BaSnO3 (100) [Pm-3m] covered by BiOI (001) [P4/nmm] by r2SCAN+rVV10 with HSE06 band edges -> barrier height for holes going from the film to the substrate -0.812 eV, barrier height for electrons going from the substrate to the film -1.39 eV
Ca4TiN4 (space group P-1) by r²SCAN -> unit-cell edge length a 5.985 Å, lattice constant b 6.023 Å, unit-cell edge length c 8.974 Å, mass per unit volume 3.090 g/cm³, mean nearest-neighbor separation 2.154 Å, shortest Ti–X distance (X in the first shell) 1.936 Å [expt.: a = 5.976, b = 6.013, c = 8.988 Å (crystal structure determination, on the paper's own axes)]
Zr3TiMoC5 (space group Cm), neutral Mo-on-Zr antisite (site 1 of 3), relative to the pure elements, supercell of 30 atoms by PET-OMAD-S (machine-learned potential) -> formation energy 1.86 eV
MgNi2Sn2 (space group Pmmn) by r²SCAN -> interband part of Im ε(ω) at a photon energy of 0.5 eV 27, interband part of Im ε(ω) at a photon energy of 0.75 eV 22, interband part of Im ε(ω) at a photon energy of 1 eV 29, interband part of Im ε(ω) at a photon energy of 1.25 eV 21, interband part of Im ε(ω) at a photon energy of 1.5 eV 21, interband part of Im ε(ω) at a photon energy of 2 eV 16